Computed values

Within r²SCAN + SOC, electrons in ZnInGaTe2Se2 in C2 is found to have a highest power factor normalised by the relaxation time at 300 K of 3.5 ×10¹⁰ W/(m K² s), a highest power factor normalised by the relaxation time at 600 K of 9.7 ×10¹⁰ W/(m K² s) and a highest power factor normalised by the relaxation time at 900 K of 21 ×10¹⁰ W/(m K² s).

tetragonal MoAu₈ in I4/mmm, No. 139 (using the MoIr₈ cell parameters) was studied in hybrid DFT (HSE06), where its DOS near E_F (about ±0.2 eV) equals 0.391 states/eV per atom, its spin polarisation near the Fermi level equals -11.22 % and its largest single-site spin moment (m_max) equals 2.349 μ_B.

Tl2ICl in Amm2 was studied in rVV10, where its ΔH_f equals -0.99 eV atom⁻¹.

tetragonal Ga₄CO₄ in I-4, No. 82 was studied in DFT-LDA, where its calculated direct band gap equals 2.187 eV.

tetragonal Pd₈Cu in I4/mmm, No. 139 was studied in DFT (r2SCAN), where its ΔH_f equals -0.03 eV atom⁻¹.

GeTe(100) (Fm-3m) grown on AlInP₂(100) (P-4m2) [zincblende (110)] was studied in r²SCAN+rVV10, where its ideal work of separation (W_sep) equals 0.73 J m-2, its shortest nearest-neighbour distance across the interface equals 2.42 Å and its interface dipole potential equals -0.99 eV.

monoclinic MnPt₈Al₂ in C2/m, No. 12 was studied in DFT (r2SCAN), where its V_zz(Mn) equals -2.76 ×10²¹ V/m², its asymmetry parameter η of the Mn EFG tensor equals 0.17, its Mn quadrupolar coupling constant C_Q (absolute value) equals 22.0 MHz, its maximum manganese nuclear quadrupole resonance (NQR) frequency equals 6.56 MHz, its V_zz(Al) equals -1.44 ×10²¹ V/m² and its asymmetry parameter η of the Al EFG tensor equals 0.25.

tetragonal CsAuO in I4/mmm, No. 139 was studied in r²SCAN+rVV10, where its V_zz(Cs) equals 11.0 ×10²¹ V/m², its asymmetry parameter η of the Cs EFG tensor equals 0.81, its Cs quadrupolar coupling constant C_Q (absolute value) equals 0.913 MHz, its maximum cesium nuclear quadrupole resonance (NQR) frequency equals 0.182 MHz, its V_zz(O) equals -12.0 ×10²¹ V/m² and its asymmetry parameter η of the O EFG tensor equals 0.24.

Within r²SCAN+rVV10, monoclinic Ta₃Al₃Bi₄ in Cm, No. 8 is found to have a volumetric mass density of 10.07 g/cc, a signed distance to the hull of all other phases (positive above) of 89 meV/atom and a N(E_F) of 0.49 per eV per atom.

Within r²SCAN+U, rhombohedral Sr₅Cr₅O₁₄ in R-3m, No. 166 is found to have a volumetric mass density of 5.07 g/cc.

tetragonal NaZnCdGaO₄ in I-4, No. 82 was studied in DFT (PBEsol), where its ΔH_f equals -1.58 eV atom⁻¹.

Within HSEsol, ferroelectric lithium tantalate in R3c, No. 161 is found to have an average volume per atom of 10.3 Å³/atom. When LiTaO3 (R3c) is measured, the volume is 10.56 Å³/atom (diffraction).

Within DFT (r2SCAN), monoclinic Ac₄FeOS₆ in Cm, No. 8 is found to have a formation energy relative to the convex hull of 8 meV/atom, a cohesive energy of 5.66 eV atom⁻¹, a volumetric mass density of 6.49 g/cc and a formation energy per atom including spin-orbit coupling of -2.381 eV atom⁻¹.

Within r²SCAN+U, triclinic Na₂Ni(SeO₄)₂·2H₂O in P-1, No. 2 is found to have a constant-volume specific heat capacity at 298 K of 0.715 J g⁻¹ K⁻¹.

Within DFT (r2SCAN), rhombohedral SrCa₂Pd₇B₂ in R-3m, No. 166 is found to have a V_zz(Sr) of 10.6 ×10²¹ V/m², an asymmetry parameter η of the Sr EFG tensor of 0.00, a Sr quadrupolar coupling constant C_Q (absolute value) of 77.9 MHz, a maximum strontium nuclear quadrupole resonance (NQR) frequency of 13.0 MHz, a V_zz(Ca) of -0.52 ×10²¹ V/m² and an asymmetry parameter η of the Ca EFG tensor of 0.00.

Within r²SCAN+rVV10, rhombohedral FrCeTe₂ in R-3m, No. 166 is found to have a calculated E_g of 1.01 eV.